DFT results

compound; space group; system; experimental value; theory; remark; result
rock-salt BaS; Fm-3m; -; density = 4.25 g/cm³ (given as specific gravity), cohesive energy = 918 kJ/mol (heats of formation); r2SCAN+rVV10; -; "mass density 4.31 g/cm3; energy relative to competing phases -327 meV per atom; cohesive energy per atom 5.10 eV per atom"
titanium nitride Ti4N5; I4/m; -; -; DFT-PBEsol; -; K_0 250 GPa
FeCoNiAl; F-43m; Ir substituting for Co, 1 in 8; -; DFT (LDA); -; "electronic DOS in a window of about ±0.4 eV centered on the Fermi energy 1.044 states/eV per atom; spin polarization near E_F -57.14 %; total magnetic moment per cell 31.29 Bohr magnetons; maximum local spin moment 2.556 Bohr magnetons"
GdAl2; Fd-3m; -; saturation moment per atom = 2.277 μB (pendulum magnetometer); r2SCAN+D4; -; net magnetic moment μ 2.52 Bohr magnetons per atom
Hf3Al; P63/mmc; -; -; DFT-r2SCAN; -; "ε_2^inter(3 eV) 19; ε_2^inter(5 eV) 7.5"
Rb3K3Cd6AsP5; P31m; -; -; DFT-HSE06; -; E_f -0.40 eV per atom
Mn5Ru6Ge; Cmmm; -; -; DFT-r2SCAN; -; "manganese 3d density of states at the Fermi energy per eV per manganese atom 0.28; ruthenium 4d density of states at the Fermi energy per eV per ruthenium atom 0.57; germanium 4s density of states at the Fermi energy per eV per germanium atom 0.018; germanium 4p density of states at the Fermi energy per eV per germanium atom 0.13"
ZrTi2S; Pnma; -; -; DFT-r2SCAN; -; "number of electrons in occupied 4d states per Zr atom 3.3; band center ε_4d − E_F of occupied Zr states -1.88 eV; number of electrons in occupied 3d states per Ti atom 3.0; band center ε_3d − E_F of occupied Ti states -1.51 eV; number of electrons in occupied 3p states per S atom 4.5; band center ε_3p − E_F of occupied S states -6.32 eV"
(11-20)-oriented intermetallic Hf5CuBi3 surface; P6_3/mcm; -; -; DFT-r2SCAN; -; electron work function 4.02 eV
Mg3Se4O10Cl2; C2/m; -; -; r2SCAN+U; -; "mass density 3.58 g/cm3; energy relative to competing phases 5 meV per atom"
3R-MoS2; R3m; +1% uniaxial strain along [1-100]; -; GFN1-xTB (tight binding); doubtful: it relaxed to a cell whose proportions differ from the given one's by over 8%; "E_strained − E_unstrained 0.734 meV per atom; uniaxial stress σ (positive in tension) 1.316 GPa"
Mg2ScZn; P4mm; -; -; DFT-PBEsol; -; "lowest optical-branch frequency at the BZ center (negative for an imaginary mode) 137.1 1/cm; phonon contribution to the basal-plane electrical resistivity at 300 K 17.83 μΩ cm; phonon-limited resistivity along the c axis at 300 K 23.19 μΩ cm; λ_e-ph 0.319; mean free path of electrons at 300 K 6.470 nm"
Ag2Cu(NO3)4; P-1; neutral O monovacancy, Wyckoff 2i, x = 0.14, y = 0.21, z = 0.92, oxygen-rich growth; -; DFT-r2SCAN; -; "defect formation energy without geometry optimisation 2.07 eV; ΔM_tot 0.0 Bohr magnetons"
Fe2Pd2Ni5; C2/m; +1.5% biaxial strain in the (010) plane; -; DFT-HSE06; -; "electronic DOS in a window of about ±0.2 eV centered on the Fermi energy 0.340 states/eV per atom; spin polarization near E_F -40.85 %; maximum local spin moment 3.473 Bohr magnetons"
beta-hafnium nitride iodide; -; -; -; r2SCAN+rVV10; -; E_f -1.64 eV per atom
ordered Mg0.5Cd0.25Zn0.25S; I-42m; CB electrons; -; HSE06 + spin-orbit coupling; -; "Seebeck coefficient at 300 K and a carrier concentration of 1e+18 cm⁻³ -308 μV K⁻¹; Seebeck coefficient at 300 K and a carrier concentration of 1e+19 cm⁻³ -131 μV K⁻¹; Seebeck coefficient at 300 K and a carrier concentration of 1e+20 cm⁻³ -35 μV K⁻¹"
(010)-oriented perovskite barium zirconium trisulfide surface; -; terminated by S over Zr, from the bulk band edges; -; r2SCAN+rVV10; -; surface electron affinity χ 5.11 eV
α-quartz SiO2; P3221; As on Si's site next to interstitial H; -; PBE0; As_Si–H_i(+2) is lower with its parts further apart; E_bind for As_{Si}⁺ + H_{i}⁺ → (As_{Si}–H_{i})²⁺ (isolated defects minus complex) -1.41 eV
cesium gold telluride CsAuTe; Pmma; -; -; r2SCAN + spin-orbit coupling; -; "intrinsic Seebeck coefficient along the a axis at 900 K -491 μV K⁻¹; Seebeck coefficient S_b of the undoped material at 900 K -134 μV K⁻¹; intrinsic Seebeck coefficient along the c axis at 900 K -609 μV K⁻¹"
L12 Pt3Ag; Pm-3m; Si-on-Ag substitution, 1-in-8 replacement; -; DFT-r2SCAN; -; substitution energy -1.06 eV
PdSiTe2; I-42d; (211) surface; -; r2SCAN+rVV10; -; E_surf 0.24 J/m²
SbClF8; P-1; -; -; r2SCAN+rVV10 shifted to the HSE06 gap; -; "E_onset (direct absorption, α = 1/μm) 5.79 eV; computed offset of the absorption onset above the band gap 0.37 eV; E_onset (direct absorption, α = 10/μm) 6.37 eV; linear absorption coefficient (direct transitions, 589 nm) 0.00 per μm; ideal PCE at 0.5 μm absorber thickness (direct transitions only) 0.0 %"
Au2GaAlSe4; I-42m; -; -; PBE0+SOC; -; computed minimum direct band gap 0.985 eV
gold tantalum telluride Au3TaTe4; P-42m; (001)-plane biaxial strain: -1%; -; DFT-PBEsol; -; average volume per atom 26.8 Å³ per atom
Yb2OS2; P2_1/c; -; -; DFT-r2SCAN; -; "magnetisation μ_0M 0.25 T; DOS spin polarization at E_F -80 %"
intermetallic EuCu2Sn2; C2/m; -; -; DFT-r2SCAN; -; net magnetic moment μ 0.00 Bohr magnetons per atom
(100)-oriented intermetallic WAg surface; Cmme; 6.3 Å slab; -; DFT-r2SCAN; -; electron work function 4.08 eV
Cd2Hg2ZnTe5; Cm; -; -; r2SCAN+SOC; -; E_f -0.42 eV per atom
dicalcium ferrite; Ima2; -; Ca2Fe2O5 (Pnma): ordered moment = 4.5 μB (for Fe, 4.2 K); r2SCAN+U; -; "largest local spin moment inside an integration sphere 3.87 Bohr magnetons; energy by which the best altermagnetic configuration is favored over the best non-altermagnetic one -36 meV per magnetic atom"
intermetallic LaPtNiAl; R3m; -; -; HSE12s; -; electronic DOS in a window of about ±0.4 eV centered on the Fermi energy 0.483 states/eV per atom
cobalt gold oxide CoAuO2; P6_3/mmc; 300 K; -; r2SCAN+U; -; "phononic part of the thermal conductivity 73 W/m·K; lattice thermal conductivity κ_pure of isotopically pure material 73 W/m·K; lattice thermal conductivity at a grain size of 100 nm 37 W/m·K; lattice component of thermal diffusivity 26 mm²/s; heat capacity at constant volume (C_v) 2.77 MJ/(m³ K); heat-capacity-weighted phonon–phonon linewidth in per cent of frequency 0.45"
Ag(001)/C(111) (diamond structure) interface; -; -; Ag on C (diamond): work of adhesion = 0.45 J/m² (1273 K, liquid metal, wetting angle); r2SCAN+rVV10; this method failed its lab check; "work of separation (WoS) 0.89 J/m²; work of adhesion (capped at twice the metal surface energy) 0.89 J/m²; wetting angle 108 degrees"